First-principles data

BaIrSn2 (space group Cmcm)
functional: r2SCAN meta-GGA
⟨ε2^inter⟩ (800–2500 nm): 22

WMo2S3Se3 (space group Cm)
functional: r2SCAN+D3(BJ)
mean atomic volume: 19 Å3/atom

Mg3Ga9As11 (space group R3m)
functional: r2SCAN meta-GGA
bulk modulus: 66 GPa

GeBiS (space group C2/m), fixed GeSbS cell
functional: r2SCAN+rVV10
calculated band-gap energy: 0.0 eV

LuMn6Sn6 (space group P6/mmm)
functional: r2SCAN meta-GGA
maximum local magnetic moment: 3.61 Bohr magnetons
magnetization: 0.00 T
magnitude of the spin polarization at the Fermi level: 0.00 %
ferromagnetic stabilization energy relative to the lowest competing magnetic order: -8 meV per magnetic atom
expt.: ordered moment 2.14 μB (for Mn, 2 K, neutron diffraction)

Sr2InSn (space group P4/mmm)
functional: r2SCAN meta-GGA
intraband plasma frequency: 4.91 eV
rms Fermi velocity ⟨v_F²⟩^(1/2): 8.30 ×10⁵ m/s
interconnect figure of merit ρλ: 17.7 ×10⁻¹⁶ Ω m²
lowest Drude plasma frequency: 4.58 eV
maximum Drude plasma frequency: 5.53 eV
ρλ along the most favorable axis: 14.6 ×10⁻¹⁶ Ω m²

C13H12ClNO (space group P-1)
functional: r2SCAN+rVV10 shifted to the HSE06 gap
RI (λ = 589 nm, close to the ac-plane normal): 1.66
n(589 nm) at 13° from the a axis: 1.81
n at 589 nm along the indicatrix axis 13° from the crystallographic c axis: 2.01

BaPd2Si (space group Pmmn)
functional: r2SCAN meta-GGA
average net Bader charge per Ba atom: 1.27 e
average net Bader charge per Pd atom: -0.72 e
average net Bader charge per Si atom: 0.16 e

Fe3O4 (space group Imma)
functional: PBEsol+U
remark: has imaginary modes; without LO-TO splitting
maximum zone-center phonon frequency (no LO-TO splitting): 653 cm⁻¹
expt.: Fe3O4 (inverse spinel, Fd-3m): highest zone-centre phonon 664.9 cm⁻¹ (A1g Raman mode, Raman spectroscopy)

Sc4TiAu5 (space group P4/mmm)
functional: r2SCAN meta-GGA
N(EF) with SOC: 0.64 per eV per atom

Zr2ICl5 (space group Amm2)
functional: r2SCAN+SOC
SOC-corrected r2SCAN band gap: 0.36 eV

CsCl-type CsBr (space group Pm-3m), -1.6% biaxial strain in the (110) plane
functional: GW (G₀W₀@r2SCAN)
calculated minimum direct band gap: 7.000 eV
expt.: unstrained CsBr (CsCl type, Pm-3m): band gap 7.3 eV (mostly low-temperature values)

LaSnH (space group Cmcm)
functional: HSE06 hybrid DFT
calculated energy gap including spin-orbit interaction: 0.00 eV

Fr3Na(O2)4 (space group I-42m)
functional: r2SCAN meta-GGA
nearest-neighbour spacing d(O–O): 1.33 Å
dNN(Na–O): 2.30 Å
dNN(Fr–O): 3.11 Å

KPrSeS (space group R3m)
functional: r2SCAN+rVV10
remark: 4f levels left out
energy above hull (E_hull): 4 meV/atom
ρ_calc: 4.11 g/cm³

Mn2ZrSnO6 (space group R3)
functional: r2SCAN+U
energy above hull (E_hull): 28 meV/atom
ρ_calc: 5.73 g/cm³
spin-orbit-corrected formation energy per atom: -2.514 eV/atom